{"compound": "C8H8Cu2N8(0 1 1) surface", "space_group": "#14", "system": "N-terminated, with N2H beneath, from the bulk band edges", "method": "r2SCAN+rVV10", "conduction band minimum below the vacuum level [eV]": 2.99}
{"compound": "BeCN2", "space_group": "#8", "method": "r2SCAN+rVV10", "elastic stiffness constant C46 [GPa]": -67.0}
{"compound": "CdHgSeS", "space_group": "#160", "system": "S-site F", "method": "hybrid DFT (HSE06)", "donor level (+1/0) above Ev [eV]": 0.69, "donor level (+1/0) below Ec [eV]": 0.00}
{"compound": "GaY3Se6", "space_group": "#36", "method": "r2SCAN+rVV10", "principal component of the electric field gradient at the gallium site [×10²¹ V/m²]": 2.67, "quadrupole asymmetry parameter for gallium": 0.79, "Ga quadrupolar coupling magnitude [MHz]": 11.1, "highest-frequency Ga NQR line [MHz]": 6.07}
{"compound": "CdI2-type HfS2", "system": "Hf vacancy", "method": "r2SCAN+rVV10 with HSE06 band edges", "zero-phonon transition energy for hole capture by the q = -4 defect [eV]": 1.03, "300 K emission peak width (FWHM) for capture of a VBM hole by the -4 charge state [eV]": 0.28}
{"compound": "InIr2Sc3", "space_group": "#123", "method": "DFT (r2SCAN)", "per-atom electron population of the occupied In(5p) states": 2.5, "indium 5p band centre (filled states only, Fermi level at zero) [eV]": -2.58}
{"compound": "AlCrRhO6", "space_group": "P42nm", "method": "GW (G₀W₀@HSE06)", "abs(E_VBM↑ − E_VBM↓) [eV]": 0.70, "separation of the spin-resolved conduction band edges Ec↑ and Ec↓ [eV]": 2.20, "QP renormalization factor Z_VBM": 0.68, "Z factor at the conduction band edge": 0.70}
{"compound": "cubic CdS(110) deposited on cubic Gd2Ti2O7(110)", "method": "r2SCAN+rVV10", "work per unit area to separate the interface into two free surfaces [J/m2]": 0.487, "minimum atom–atom distance between film and substrate [Å]": 2.19, "interfacial dipole [eV]": 0.807}
{"compound": "MgSc2C", "space_group": "#194", "method": "DFT (r2SCAN)", "imaginary part of the dielectric constant due to interband transitions at 3 eV": 6.6, "imaginary part of the dielectric constant due to interband transitions at 5 eV": 5.3}
{"compound": "Sc2Te3", "space_group": "#12", "system": "n-type carriers", "method": "r2SCAN + spin-orbit coupling", "remark": "The undoped crystal's own electrons and holes change the coefficient by 10 μV/K or more up to 10²⁰ per cm³ at 300 K, up to 10²⁰ at 600 K and up to 10²⁰ at 900 K, and the second set's often at heavier doping and lower temperature too. Those values hang on the overlap, and on giving electrons and holes the same relaxation time. r2SCAN can close a real gap. HSE06 gives these bands a gap of 0.22 eV", "peak relaxation-time-normalized power factor at 300 K [×10¹⁰ W/(m K² s)]": 10, "peak relaxation-time-normalized power factor at 600 K [×10¹⁰ W/(m K² s)]": 25, "peak relaxation-time-normalized power factor at 900 K [×10¹⁰ W/(m K² s)]": 37}
{"compound": "C5H4N2O2", "space_group": "#11", "method": "PET-OMAD-S+D3(BJ) (machine-learned potential)", "volume per atom [Å³ per atom]": 9.4, "experiment": "volume = 10.17 Å³/atom (293 K, diffraction)"}
{"compound": "Ti2ScO5", "space_group": "#63", "method": "DFT (r2SCAN)", "largest atomic magnetic moment [μ_B]": 0.31, "saturation magnetisation μ_0M_s [T]": 0.00, "energy of the lowest non-ferromagnetic order relative to the ferromagnetic state [meV per magnetic atom]": -4}
{"compound": "Sn2Ti", "space_group": "#70", "method": "DFT (PBEsol)", "formation energy [eV/atom]": -0.32}
{"compound": "RhBi2S4", "space_group": "#12", "method": "DFT (r2SCAN)", "theoretical band-gap energy (incl. SOC) [eV]": 0.00}
{"compound": "WNbVC3", "space_group": "#107", "method": "DFT (r2SCAN)", "average DOS within approximately ±0.2 eV of the Fermi level [states/eV per atom]": 0.457}
{"compound": "In3Zr3Hf2", "space_group": "#193", "system": "without spin polarization", "method": "DFT (r2SCAN)", "B0 [GPa]": 107}
{"compound": "SnIn2TeO8", "space_group": "#65", "method": "DFT (r2SCAN)", "principal component of the electric field gradient at the indium site [×10²¹ V/m²]": 7.95, "quadrupole asymmetry parameter for indium": 0.44, "In quadrupolar coupling magnitude [MHz]": 148, "highest-frequency In NQR line [MHz]": 24.3, "principal component of the electric field gradient at the tin site [×10²¹ V/m²]": -20.3, "quadrupole asymmetry parameter for tin": 0.85}
{"compound": "double perovskite NbErBa2O6", "method": "DFT (r2SCAN)", "B0 [GPa]": 154}
{"compound": "Zn2Cd2Se3Te", "space_group": "#8", "method": "Stillinger-Weber (force field)", "isotropic shear modulus μ (Hill approximation) [GPa]": 30.17, "polycrystalline Young's modulus (Hill) [GPa]": 77.53, "ν (Hill average)": 0.285, "vL (polycrystal) [km/s]": 4.224, "speed of sound (shear waves, polycrystal) [km/s]": 2.317, "elastic Debye temperature θD [K]": 257.6}
{"compound": "strontianite (SrCO3)", "method": "BEEF-vdW", "formation energy [eV/atom]": -2.33, "experiment": "formation enthalpy = -1218 kJ/mol (strontianite, 298 K)"}
{"compound": "YFI2", "space_group": "#194", "system": "ε_biax = +3% in the (11-20) plane, all other strains zero", "method": "rVV10", "lowest zone-center optical phonon frequency (negative if imaginary) [cm^-1]": 11.18}
{"compound": "La2Pt6GaSi", "space_group": "Pmmn", "method": "DFT (r2SCAN)", "formation energy [eV/atom]": -1.08}
{"compound": "GaIr2MgBa2", "space_group": "#72", "method": "DFT (r2SCAN)", "principal component of the electric field gradient at the barium site [×10²¹ V/m²]": -1.47, "quadrupole asymmetry parameter for barium": 0.70, "Ba quadrupolar coupling magnitude [MHz]": 8.41, "highest-frequency Ba NQR line [MHz]": 4.54, "principal component of the electric field gradient at the magnesium site [×10²¹ V/m²]": 0.41, "quadrupole asymmetry parameter for magnesium": 0.02}
{"compound": "Pd6ZrSc", "space_group": "#225", "system": "spin-orbit: if heavy", "method": "DFT (r2SCAN)", "300 K resistivity of 8-nm-wide square nanowires from r2SCAN, corrected for spin-orbit interaction where applicable [μΩ·cm]": 14.7}